DFT results

Within PET-OMAD-S (machine-learned potential), NbRu2Ti (Fm-3m) is found to have a softest optical mode frequency at q = 0 (negative if unstable) of 180.2 cm⁻¹, a directionally averaged linear coefficient of thermal expansion (CTE) at 300 K of 7.522 ppm/K, a thermodynamic Grüneisen parameter γ_th at 300 K of 1.935, a C_P(T = 300 K) of 94.92 J/(mol K) and a 298.15 K entropy of 124.56 J/(mol K).
SrBi3 (Pm-3m) was studied in DFT (PBEsol), where its softest optical mode frequency at q = 0 (negative if unstable) equals 63.85 cm⁻¹, its directionally averaged linear coefficient of thermal expansion (CTE) at 300 K equals 23.48 ppm/K, its thermodynamic Grüneisen parameter γ_th at 300 K equals 2.560, its C_P(T = 300 K) equals 105.40 J/(mol K) and its 298.15 K entropy equals 226.04 J/(mol K).
Within DFT (PBEsol), SrCd2Si2 (I4/mmm) is found to have a softest optical mode frequency at q = 0 (negative if unstable) of 41.66 cm⁻¹, a directionally averaged linear coefficient of thermal expansion (CTE) at 300 K of 17.41 ppm/K, a thermodynamic Grüneisen parameter γ_th at 300 K of 1.781, a C_P(T = 300 K) of 122.00 J/(mol K) and a 298.15 K entropy of 191.85 J/(mol K).
niobium arsenide (NbAs) (I41md) was studied in PET-OMAD-S (machine-learned potential), where its softest optical mode frequency at q = 0 (negative if unstable) equals 139.4 cm⁻¹, its directionally averaged linear coefficient of thermal expansion (CTE) at 300 K equals 7.627 ppm/K, its thermodynamic Grüneisen parameter γ_th at 300 K equals 1.571, its C_P(T = 300 K) equals 46.58 J/(mol K) and its 298.15 K entropy equals 57.28 J/(mol K). As measured, NbAs (I41md) has a heat capacity of 46.08 J/(mol K) (Weyl semimetal phase, single crystal, 300 K, thermal relaxation calorimetry).
MgCuSn (F-43m) was studied in DFT (PBEsol), where its softest optical mode frequency at q = 0 (negative if unstable) equals 163.0 cm⁻¹, its directionally averaged linear coefficient of thermal expansion (CTE) at 300 K equals 15.50 ppm/K, its thermodynamic Grüneisen parameter γ_th at 300 K equals 1.646, its C_P(T = 300 K) equals 73.23 J/(mol K) and its 298.15 K entropy equals 103.65 J/(mol K).
Li2PdIn (F-43m) was studied in DFT (PBEsol), where its softest optical mode frequency at q = 0 (negative if unstable) equals 144.0 cm⁻¹, its directionally averaged linear coefficient of thermal expansion (CTE) at 300 K equals 17.59 ppm/K, its thermodynamic Grüneisen parameter γ_th at 300 K equals 1.501, its C_P(T = 300 K) equals 92.80 J/(mol K) and its 298.15 K entropy equals 124.48 J/(mol K).
Li2RhGa (F-43m) was studied in PET-OMAD-S (machine-learned potential), where its softest optical mode frequency at q = 0 (negative if unstable) equals 183.4 cm⁻¹, its directionally averaged linear coefficient of thermal expansion (CTE) at 300 K equals 14.50 ppm/K, its thermodynamic Grüneisen parameter γ_th at 300 K equals 1.401, its C_P(T = 300 K) equals 87.88 J/(mol K) and its 298.15 K entropy equals 103.64 J/(mol K).
WC-type molybdenum phosphide (MoP) was studied in PET-OMAD-S (machine-learned potential), where its softest optical mode frequency at q = 0 (negative if unstable) equals 394.6 cm⁻¹, its directionally averaged linear coefficient of thermal expansion (CTE) at 300 K equals 6.389 ppm/K, its α_⊥c(300 K) equals 8.634 ppm/K, its α_c at 300 K equals 1.900 ppm/K, its thermodynamic Grüneisen parameter γ_th at 300 K equals 1.621 and its C_P(T = 300 K) equals 42.66 J/(mol K).
A15 Zr3Au (Pm-3n) was studied in PET-OMAD-S (machine-learned potential), where its softest optical mode frequency at q = 0 (negative if unstable) equals 89.37 cm⁻¹, its directionally averaged linear coefficient of thermal expansion (CTE) at 300 K equals 9.099 ppm/K, its thermodynamic Grüneisen parameter γ_th at 300 K equals 1.626, its C_P(T = 300 K) equals 97.80 J/(mol K) and its 298.15 K entropy equals 157.00 J/(mol K).
AuCu3-type ScIn3 was studied in DFT (PBEsol), where its softest optical mode frequency at q = 0 (negative if unstable) equals 90.38 cm⁻¹, its directionally averaged linear coefficient of thermal expansion (CTE) at 300 K equals 19.00 ppm/K, its thermodynamic Grüneisen parameter γ_th at 300 K equals 2.029, its C_P(T = 300 K) equals 101.72 J/(mol K) and its 298.15 K entropy equals 169.84 J/(mol K).
Within DFT (PBEsol), wurtzite zinc sulfide (ZnS) (P63mc) (at 5 gigapascals) is found to have a softest optical mode frequency at q = 0 (negative if unstable) of 63.20 cm⁻¹, a directionally averaged linear coefficient of thermal expansion (CTE) at 300 K of 3.714 ppm/K, an α_⊥c(300 K) of 3.944 ppm/K, an α_c at 300 K of 3.253 ppm/K, a thermodynamic Grüneisen parameter γ_th at 300 K of 0.552 and a C_P(T = 300 K) of 44.32 J/(mol K). Experiment gives ZnS (phase not stated) at ambient pressure a Grüneisen parameter of 0.63 (298 K) and a heat capacity of 45.6 J/(mol K). Experiment gives ZnS (wurtzite 2H, P63mc) at ambient pressure a linear thermal expansion coefficient of 6.2 10⁻⁶/K (298 K, average coefficient).
ordered CdS0.5Se0.5 (P3m1) was studied in DFT (PBEsol), where its softest optical mode frequency at q = 0 (negative if unstable) equals 37.12 cm⁻¹, its directionally averaged linear coefficient of thermal expansion (CTE) at 300 K equals 3.509 ppm/K, its α_⊥c(300 K) equals 4.087 ppm/K, its α_c at 300 K equals 2.351 ppm/K, its thermodynamic Grüneisen parameter γ_th at 300 K equals 0.400 and its C_P(T = 300 K) equals 47.32 J/(mol K).
Within DFT (PBEsol), antiperovskite Sc3AlC (Pm-3m) is found to have a softest optical mode frequency at q = 0 (negative if unstable) of 186.2 cm⁻¹, a directionally averaged linear coefficient of thermal expansion (CTE) at 300 K of 7.334 ppm/K, a thermodynamic Grüneisen parameter γ_th at 300 K of 1.170, a C_P(T = 300 K) of 108.55 J/(mol K) and a 298.15 K entropy of 116.65 J/(mol K).
ordered Cd0.5Zn0.5O (P3m1) was studied in DFT (PBEsol), where its softest optical mode frequency at q = 0 (negative if unstable) equals 62.73 cm⁻¹, its directionally averaged linear coefficient of thermal expansion (CTE) at 300 K equals 2.496 ppm/K, its α_⊥c(300 K) equals 5.697 ppm/K, its α_c at 300 K equals -3.908 ppm/K, its thermodynamic Grüneisen parameter γ_th at 300 K equals 0.346 and its C_P(T = 300 K) equals 41.72 J/(mol K).
Ti2ZrC3 (I4/mmm) was studied in DFT (PBEsol), where its softest optical mode frequency at q = 0 (negative if unstable) equals 206.5 cm⁻¹, its directionally averaged linear coefficient of thermal expansion (CTE) at 300 K equals 5.935 ppm/K, its thermodynamic Grüneisen parameter γ_th at 300 K equals 1.607, its C_P(T = 300 K) equals 109.26 J/(mol K) and its 298.15 K entropy equals 87.66 J/(mol K).
Within DFT (PBEsol), Li2PdGa (F-43m) is found to have a softest optical mode frequency at q = 0 (negative if unstable) of 159.4 cm⁻¹, a directionally averaged linear coefficient of thermal expansion (CTE) at 300 K of 18.13 ppm/K, a thermodynamic Grüneisen parameter γ_th at 300 K of 1.550, a C_P(T = 300 K) of 90.68 J/(mol K) and a 298.15 K entropy of 112.00 J/(mol K).
cubic perovskite rubidium zinc fluoride (RbZnF3) was studied in DFT (PBEsol), where its softest optical mode frequency at q = 0 (negative if unstable) equals 116.7 cm⁻¹, its directionally averaged linear coefficient of thermal expansion (CTE) at 300 K equals 18.09 ppm/K, its thermodynamic Grüneisen parameter γ_th at 300 K equals 1.581, its C_P(T = 300 K) equals 116.75 J/(mol K) and its 298.15 K entropy equals 149.95 J/(mol K).
delafossite CuInO2 (R-3m) was studied in DFT (PBE), where its softest optical mode frequency at q = 0 (negative if unstable) equals 122.0 cm⁻¹, its directionally averaged linear coefficient of thermal expansion (CTE) at 300 K equals 5.444 ppm/K, its α_⊥c(300 K) equals 6.206 ppm/K, its α_c at 300 K equals 3.919 ppm/K, its thermodynamic Grüneisen parameter γ_th at 300 K equals 0.777 and its C_P(T = 300 K) equals 82.28 J/(mol K).
Within DFT (PBEsol), wurtzite lithium iodide (LiI) is found to have a softest optical mode frequency at q = 0 (negative if unstable) of 27.70 cm⁻¹, a direction-averaged optical dielectric constant of 3.289, a directionally averaged linear coefficient of thermal expansion (CTE) at 300 K of 19.11 ppm/K, an α_⊥c(300 K) of 22.90 ppm/K, a thermodynamic Grüneisen parameter γ_th at 300 K of 0.766 and a C_P(T = 300 K) of 46.82 J/(mol K). In experiments on LiI (Fm-3m), the linear thermal expansion coefficient is 59 10⁻⁶/K and the heat capacity is 51 J/(mol K) (298 K). In experiments on LiI (phase not stated), the electronic permittivity is 3.8 (from n squared). In experiments on LiI (rock salt, Fm-3m), the Grüneisen parameter is 2.26 (single crystal, 295 K, thermodynamic).
Within PET-OMAD-S (machine-learned potential), strontiofluorite (strontium fluoride) (SrF2) is found to have a softest optical mode frequency at q = 0 (negative if unstable) of 212.5 cm⁻¹, a directionally averaged linear coefficient of thermal expansion (CTE) at 300 K of 18.93 ppm/K, a thermodynamic Grüneisen parameter γ_th at 300 K of 1.762, a C_P(T = 300 K) of 70.20 J/(mol K) and a 298.15 K entropy of 82.92 J/(mol K). Experimentally, it has a linear thermal expansion coefficient of 19 10⁻⁶/K (295 K), a Grüneisen parameter of 1.604 (fluorite, 300 K), a heat capacity of 69.9 J/(mol K) (polycrystal, cast) and a standard entropy of 82.13 J/(mol K) (298 K).
Within DFT (PBEsol), B20 TcSi is found to have a softest optical mode frequency at q = 0 (negative if unstable) of 163.9 cm⁻¹, a directionally averaged linear coefficient of thermal expansion (CTE) at 300 K of 6.333 ppm/K, a thermodynamic Grüneisen parameter γ_th at 300 K of 1.692, a C_P(T = 300 K) of 44.70 J/(mol K) and a 298.15 K entropy of 46.92 J/(mol K).
NaBiSe2 (R-3m) was studied in PET-OMAD-S (machine-learned potential), where its softest optical mode frequency at q = 0 (negative if unstable) equals 78.04 cm⁻¹, its directionally averaged linear coefficient of thermal expansion (CTE) at 300 K equals 24.39 ppm/K, its thermodynamic Grüneisen parameter γ_th at 300 K equals 1.722, its C_P(T = 300 K) equals 101.00 J/(mol K) and its 298.15 K entropy equals 175.32 J/(mol K).
Within PET-OMAD-S (machine-learned potential), cubic BaF2 (Fm-3m) is found to have a softest optical mode frequency at q = 0 (negative if unstable) of 174.5 cm⁻¹, a directionally averaged linear coefficient of thermal expansion (CTE) at 300 K of 20.82 ppm/K, a thermodynamic Grüneisen parameter γ_th at 300 K of 1.919, a C_P(T = 300 K) of 72.60 J/(mol K) and a 298.15 K entropy of 98.97 J/(mol K). In the lab, it shows a Grüneisen parameter of 1.57 (high-temperature value, thermal expansion), a heat capacity of 71.1 J/(mol K) (300.7 K) and a standard entropy of 96.4 J/(mol K) (298 K).
chalcopyrite CuGaSe2 (I-42d) was studied in DFT (PBEsol), where its softest optical mode frequency at q = 0 (negative if unstable) equals 63.94 cm⁻¹, its directionally averaged linear coefficient of thermal expansion (CTE) at 300 K equals 7.793 ppm/K, its thermodynamic Grüneisen parameter γ_th at 300 K equals 0.905, its C_P(T = 300 K) equals 95.00 J/(mol K) and its 298.15 K entropy equals 144.88 J/(mol K). Measurements on it find a linear thermal expansion coefficient of 5.2 10⁻⁶/K (along c, 295 K).
niobium phosphide (NbP) (I41md) (at 12 gigapascals) was studied in DFT (PBEsol), where its softest optical mode frequency at q = 0 (negative if unstable) equals 199.2 cm⁻¹, its directionally averaged linear coefficient of thermal expansion (CTE) at 300 K equals 3.989 ppm/K, its thermodynamic Grüneisen parameter γ_th at 300 K equals 1.279, its C_P(T = 300 K) equals 41.60 J/(mol K) and its 298.15 K entropy equals 38.74 J/(mol K).
Li2AuIn (F-43m) was studied in DFT (PBEsol), where its softest optical mode frequency at q = 0 (negative if unstable) equals 119.9 cm⁻¹, its directionally averaged linear coefficient of thermal expansion (CTE) at 300 K equals 20.15 ppm/K, its thermodynamic Grüneisen parameter γ_th at 300 K equals 1.685, its C_P(T = 300 K) equals 94.48 J/(mol K) and its 298.15 K entropy equals 137.20 J/(mol K).
Within DFT (PBEsol), matlockite-type BaFI (P4/nmm) is found to have a softest optical mode frequency at q = 0 (negative if unstable) of 65.98 cm⁻¹, a directionally averaged linear coefficient of thermal expansion (CTE) at 300 K of 25.18 ppm/K, a thermodynamic Grüneisen parameter γ_th at 300 K of 1.699, a C_P(T = 300 K) of 74.91 J/(mol K) and a 298.15 K entropy of 127.35 J/(mol K).